1. Cd3Zn3SeTe5 (space group P2/m): r2SCAN cell volume per atom 25 A^3/atom
2. Pd7In (space group I4/mmm), -1.5% strain applied along the [001] axis: r2SCAN cell volume per atom 15 A^3/atom
3. Pb2Cu7(AsO4)6 (space group P-1): r2SCAN cell volume per atom 12 A^3/atom
4. Hf2SeS (space group Imma): rVV10 cell volume per atom 19 A^3/atom
5. Ru2AlSi (space group P4/mmm): r2SCAN cell volume per atom 13 A^3/atom
6. Ba4HfTi3O12 (space group I4mm): HSE06 cell volume per atom 13 A^3/atom
7. Hg2SnTe2Se2 (space group P2), at a pressure of 6 GPa: r2SCAN cell volume per atom 28 A^3/atom
8. BaSrTe2 (space group R-3m), +1.5% uniaxial strain along [11-20]: PBEsol+D3 cell volume per atom 38 A^3/atom
9. Y4SiAsTe2 (space group P2/m): r2SCAN+rVV10 cell volume per atom 27 A^3/atom
10. HfPd2Pt (space group P4/mmm): r2SCAN cell volume per atom 16 A^3/atom
11. C6H8O4 (space group P1), at a pressure of 4 GPa: rVV10 cell volume per atom 7 A^3/atom [lab value: C6H8O4 (P1) at ambient pressure: volume = 9.21 Å³/atom (293 K, diffraction)]
12. B3PAsSb (space group Imm2): vdW-DF cell volume per atom 15 A^3/atom